DFT results

r²SCAN predicts that ideal beta-cristobalite gallium phosphate has a lowest Γ-point phonon frequency excluding acoustic modes (imaginary reported as negative) of -129.2 1/cm, a direction-averaged optical dielectric constant of 2.052, a directionally averaged long-wavelength refractive index of 1.433 and a birefringence (ne − no) of 0.000. Experimentally, GaPO4 (P3121) has an electronic permittivity of 2.57 (optical). Experimentally, GaPO4 (cristobalite type) has a refractive index of 1.56 (at 589 nm). PBEsol gives Al5Sb3Te3 [Pmm2, no. 25] a lowest Γ-point phonon frequency excluding acoustic modes (imaginary reported as negative) of 30.88 1/cm. LDA gives Be3HgTe4 [P-43m, no. 215] ((110) plane strained biaxially by +1.5%) a lowest Γ-point phonon frequency excluding acoustic modes (imaginary reported as negative) of 52.58 1/cm. SevenNet-0 (machine-learned potential) gives K2NaUF6 [Fm-3m, no. 225] a lowest Γ-point phonon frequency excluding acoustic modes (imaginary reported as negative) of -93.29 1/cm. r²SCAN gives Sn4Si3C [P3m1] a lowest Γ-point phonon frequency excluding acoustic modes (imaginary reported as negative) of 47.01 1/cm. PET-MAD-S 1.6 (machine-learned potential) predicts that LaAg2Ga2 [I4/mmm, no. 139] has a lowest Γ-point phonon frequency excluding acoustic modes (imaginary reported as negative) of 68.31 1/cm. r²SCAN gives Hf4N [Pm-3m, no. 221] (-0.75% strain applied along the [001] axis) a lowest Γ-point phonon frequency excluding acoustic modes (imaginary reported as negative) of 106.7 1/cm. HSE06 predicts that Sc2CSb [P63/mmc, no. 194] (fixed Ti2CSb cell) has a lowest Γ-point phonon frequency excluding acoustic modes (imaginary reported as negative) of 92.18 1/cm. HSE06 predicts that Nb7Au [P4/mmm] (at 4 GPa) has a lowest Γ-point phonon frequency excluding acoustic modes (imaginary reported as negative) of 102.7 1/cm. PET-OMat-S (machine-learned potential) gives Y6Co4NiPd [I4/mmm] (-1.2% uniaxial strain along [100]) a lowest Γ-point phonon frequency excluding acoustic modes (imaginary reported as negative) of 63.27 1/cm. r²SCAN gives gamma-tellurium dioxide [P212121, no. 19] (-1.2% strain applied along the [100] axis) a lowest Γ-point phonon frequency excluding acoustic modes (imaginary reported as negative) of 55.92 1/cm, a direction-averaged optical dielectric constant of 4.613 and a directionally averaged long-wavelength refractive index of 2.148. As measured, unstrained TeO2 (P41212) has a refractive index of 2.26 (at 633 nm). As measured, unstrained TeO2 (alpha, tetragonal paratellurite, P41212) has an electronic permittivity of 5.38 (single crystal, along c, 300 K, FT-IR reflectance). r2SCAN+D3(BJ) predicts that SiSSe [Ima2, no. 46] ((010) plane strained biaxially by -1%) has a lowest Γ-point phonon frequency excluding acoustic modes (imaginary reported as negative) of 65.48 1/cm. LDA predicts that LiScBr4 [P2/m] has a lowest Γ-point phonon frequency excluding acoustic modes (imaginary reported as negative) of 70.40 1/cm. LDA gives 1T-platinum ditelluride (+1% strain applied along the [11-20] axis) a lowest Γ-point phonon frequency excluding acoustic modes (imaginary reported as negative) of 100.2 1/cm. PET-OMat-S (machine-learned potential) predicts that Ba3In2As3P [C2, no. 5] (at p = 1 GPa) has a lowest Γ-point phonon frequency excluding acoustic modes (imaginary reported as negative) of 39.92 1/cm. PBEsol predicts that Ba2HgO2Cl2 [C2/m, no. 12] has a lowest Γ-point phonon frequency excluding acoustic modes (imaginary reported as negative) of 70.51 1/cm, a direction-averaged optical dielectric constant of 3.706 and a directionally averaged long-wavelength refractive index of 1.925. SevenNet-0 (machine-learned potential) predicts that hcp Au [P63/mmc] (-1% uniaxial strain along [11-20]) has a lowest Γ-point phonon frequency excluding acoustic modes (imaginary reported as negative) of 33.77 1/cm. MACE-MPA-0 (machine-learned potential) gives MgScCu [P-62m, no. 189] a lowest Γ-point phonon frequency excluding acoustic modes (imaginary reported as negative) of 93.59 1/cm. r2SCAN+D3(BJ) predicts that arsenic triselenide (As2Se3) [Pnma, no. 62] has a lowest Γ-point phonon frequency excluding acoustic modes (imaginary reported as negative) of 10.32 1/cm. SevenNet-0 (machine-learned potential) gives Cs2PtI2Br2 [Pmm2, no. 25] a lowest Γ-point phonon frequency excluding acoustic modes (imaginary reported as negative) of 28.42 1/cm. r²SCAN gives ScPtRhZn [I-4m2, no. 119] a lowest Γ-point phonon frequency excluding acoustic modes (imaginary reported as negative) of 138.8 1/cm. PET-OMAD-S (machine-learned potential) gives Hf3GaN2 [Immm] a lowest Γ-point phonon frequency excluding acoustic modes (imaginary reported as negative) of 29.90 1/cm. r²SCAN predicts that NaPS2 [C2/c] has a lowest Γ-point phonon frequency excluding acoustic modes (imaginary reported as negative) of -108.3 1/cm, a direction-averaged optical dielectric constant of 6.407 and a directionally averaged long-wavelength refractive index of 2.531. PBEsol predicts that TaZrC [P3m1, no. 156] (fixed HfZrC cell) has a lowest Γ-point phonon frequency excluding acoustic modes (imaginary reported as negative) of 121.0 1/cm. PET-OMat-S (machine-learned potential) predicts that Pb2CdBeS4 [P3m1, no. 156] has a lowest Γ-point phonon frequency excluding acoustic modes (imaginary reported as negative) of -39.82 1/cm. PBEsol predicts that Sc4RhAg3 [P4/mmm, no. 123] has a lowest Γ-point phonon frequency excluding acoustic modes (imaginary reported as negative) of 59.79 1/cm. MACE-MPA-0 (machine-learned potential) predicts that TiAuB [P-3m1, no. 164] has a lowest Γ-point phonon frequency excluding acoustic modes (imaginary reported as negative) of 39.17 1/cm. HSE06 predicts that alpha-AgGaO2 [R-3m] (+3% shear strain between [11-20] and [0001]) has a lowest Γ-point phonon frequency excluding acoustic modes (imaginary reported as negative) of 80.30 1/cm. WC gives zinc telluride (ZnTe) [P6422, no. 181] ((11-20) plane strained biaxially by -2.4%) a lowest Γ-point phonon frequency excluding acoustic modes (imaginary reported as negative) of 13.71 1/cm. PBEsol predicts that Ta5WN6 [P-6, no. 174] has a lowest Γ-point phonon frequency excluding acoustic modes (imaginary reported as negative) of 144.3 1/cm, a phonon-limited in-plane resistivity ρab at 300 K of 41.39 μΩ-cm, a phonon-limited electrical resistivity ρc at 300 K of 50.01 μΩ-cm, an electron-phonon coupling strength λ of 0.463 and an electronic mean free path at T = 300 K of 5.021 nm. PBEsol predicts that barium titanate (BaTiO3) [P3m1, no. 156] has a lowest Γ-point phonon frequency excluding acoustic modes (imaginary reported as negative) of 107.1 1/cm, a direction-averaged optical dielectric constant of 6.316, a directionally averaged long-wavelength refractive index of 2.513 and a birefringence (ne − no) of -0.059. When BaTiO3 (P4mm) is measured, the electronic permittivity is 5.8 (from n squared). When BaTiO3 (phase not stated) is measured, the refractive index is 2.42 (at 632.8 nm, above the Curie temperature) and the size of the birefringence is 0.061 (single crystal, at 546 nm, melt-grown, ferroelectric phase). PBEsol predicts that SrCu3Ag2 [P6/mmm, no. 191] has a lowest Γ-point phonon frequency excluding acoustic modes (imaginary reported as negative) of 48.47 1/cm, a phonon-limited in-plane resistivity ρab at 300 K of 13.84 μΩ-cm, a phonon-limited electrical resistivity ρc at 300 K of 5.986 μΩ-cm, an electron-phonon coupling strength λ of 0.264 and an electronic mean free path at T = 300 K of 13.22 nm.